Simulation summary

Holes in rhombohedral ScIn3S6 in R3 was studied in r2SCAN + SOC, where its thermopower at 600 K for a doping level of 1e+18 cm⁻³ equals 751 uV/K, its thermopower at 600 K for a doping level of 1e+19 cm⁻³ equals 553 uV/K, its thermopower at 600 K for a doping level of 1e+20 cm⁻³ equals 356 uV/K and its thermopower at 600 K for a doping level of 1e+21 cm⁻³ equals 173 uV/K.

Within r2SCAN, Co0.44Fe0.2Si0.19B0.17 metallic glass (remark: a learned potential made the glass) is found to have a harmonic cV at 100 K of 0.228 J g⁻¹ K⁻¹, a harmonic cV at 150 K of 0.336 J g⁻¹ K⁻¹, a harmonic cV at 200 K of 0.404 J g⁻¹ K⁻¹, a harmonic cV at 250 K of 0.448 J g⁻¹ K⁻¹, a harmonic cV at 300 K of 0.477 J g⁻¹ K⁻¹ and a harmonic cV at 400 K of 0.511 J g⁻¹ K⁻¹.

Within r2SCAN+U, rhombohedral Sr2Mn(BO3)2 in R-3m is found to have an E_form of -2.90 eV/atom.

triclinic C28H38Br2Cu2N2P2PtS2 in P-1 was studied in r2SCAN+rVV10, where its mean Bader charge on sulfur atoms equals 0.10 e and its mean Bader charge on bromine atoms equals -0.58 e.

Within r2SCAN, tetragonal CuZn2AlS4 in I-4 (remark: without LO-TO splitting) is found to have a highest Γ-point phonon frequency of 442 1/cm.

Within HSEsol, cubic Eu in Im-3m (remark: in the listed cell's axes, as a mean over any domains of the calculated Cmme structure) is found to have an elastic stiffness constant C11 of 19.3 GPa, an elastic stiffness constant C12 of 10.2 GPa, an elastic stiffness constant C13 of 10.2 GPa, an elastic stiffness constant C33 of 19.3 GPa, an elastic stiffness constant C44 of 16.6 GPa and an elastic stiffness constant C66 of 16.6 GPa.

Within r2SCAN, corrected for spin-orbit coupling, tetragonal Mn3Ta2O8 in I41/a is found to have an E_form of -2.58 eV/atom.

Within r2SCAN, Ti3Se in Cmcm is found to have a bulk modulus K of 136 GPa.

Within r2SCAN, monoclinic Ba2HfNbTe6 in P21/m (remark: the magnetic order is undecided) is found to have a largest atom-resolved magnetic moment of 0.92 μ_B, a net magnetization of 0.04 T, a spin polarization ratio at the Fermi energy (absolute value) of 86 % and an energy by which FM order is favored over the best competing order of 0.0 meV per magnetic atom.

orthorhombic Y2Ti3O9 in Pnma was studied in r2SCAN, where its computed lowest direct bandgap equals 2.79 eV.

A Cd-on-Ga substitution (Cd_Ga) in trigonal Zr6CuGa2 in P31m (1 of 12 replaced) was studied in r2SCAN, where its substitutional energy equals 1.49 eV.

F on Se's site in SrLaAgSe2S in Cmcm (in the growth that favours it most) was studied in r2SCAN+rVV10 with HSE06 band edges (remark: further charges may be stable), where its formation energy at the VBM for charge state +1 equals 0.61 eV, its formation energy at the VBM for charge state 0 equals 2.66 eV and its formation energy at the VBM for charge state -1 equals 4.57 eV.

Ga4SnSb2Te in I-42m (at 4 GPa) was studied in Hartree-Fock, where its mean atomic volume equals 29.0 Å3/atom.

rhombohedral K6TeO6 in R-3 was studied in r2SCAN, where its K 3p PDOS per atom integrated over occupied states equals 5.9, its potassium 3p band centre (filled states only, valence band top at zero) equals -12.82 eV, its Te 5s PDOS per atom integrated over occupied states equals 0.8, its tellurium 5s band centre (filled states only, valence band top at zero) equals -8.39 eV, its Te 5p PDOS per atom integrated over occupied states equals 1.3 and its tellurium 5p band centre (filled states only, valence band top at zero) equals -4.20 eV.

Within r2SCAN + SOC, rhombohedral CdIn4Sb4Se in R3m (remark: The undoped crystal's own electrons and holes change the coefficient by 10 μV/K or more up to 10¹⁸ per cm³ at 300 K, up to 10¹⁹ at 600 K and up to 10²⁰ at 900 K, and the second set's often at heavier doping and lower temperature too. Those values, of which some even have their sign reversed, hang on the gap, and on giving electrons and holes the same relaxation time. r2SCAN can close a real gap. HSE06 gives these bands a gap of 0.09 eV) is found to have a σa/τ (undoped, 300 K) of 0.61 ×10¹⁸ per Ω m s, a σa/τ (undoped, 600 K) of 1.3 ×10¹⁸ per Ω m s and a σa/τ (undoped, 900 K) of 2.2 ×10¹⁸ per Ω m s.

orthorhombic Sr2RhPtZn in Imm2 was studied in r2SCAN, where its free-carrier plasma energy without interband screening equals 4.16 eV, its minimum unscreened ħω_p over polarizations equals 3.24 eV, its lowest-energy plasmon equals 9.60 eV, its LSPR quality factor −ε′/ε″ (λ = 633 nm) equals 0.05, its solar absorptance αs (opaque) equals 48 % and its daylight transmission at 10 nm thickness equals 37 %.

Within r2SCAN, a neutral vacant Bi site (Va_Bi) in NiAs-type RhBi in P63/mmc (Bi-rich conditions) is found to have an unrelaxed E_form of 2.74 eV.

Within r2SCAN, monoclinic YZn11Al in C2/m is found to have a density of 6.98 g/cm^3, a formation energy with respect to competing phases of 8 meV per atom, a cohesive energy Ec of 2.04 eV/atom and a D(EF) of 0.21 per eV per atom.

Within r2SCAN, the La 3d core level of orthorhombic LaTe2 in Pma2 (reference: fcc lanthanum, in space group 225) is found to have an initial-state core-level shift of 0.45 eV.

orthorhombic SrLa2Te4 in Imma was studied in r2SCAN+rVV10, where its me* (DOS) equals 0.56 m_e, its conduction-band effective DOS at 300 K equals 1e+19 per cm³, its energy difference between the first and second conduction bands equals 0.06 eV, its mh equals 1.3 m_e, its hole DOS mass mdh equals 2.0 m_e and its NV (300 K) equals 7.3e+19 per cm³.

Within r2SCAN with HSE06 band edges, N on Se's site in AgCuGeSe3 in Cc (site 4a at 0.37 0.07 0.63, in the growth that favours it most) is found to have a ΔHf (EF = E_VBM + Eg/2) of 2.52 eV.

monoclinic CsH2Br3 in C2/c was studied in r2SCAN+rVV10, where its bulk modulus K equals 11 GPa.

In the lab, Lu2O3 (I213) shows a volume of 14.02 Å³/atom (diffraction). Within MACE-MPA-0 (machine-learned potential), Lu2O3 in Cmcm is found to have a mean atomic volume of 12.5 Å3/atom.

Within r2SCAN, the (112) surface of Ba3BO4F in I4/mcm is found to have a surface ionization potential of 4.33 eV.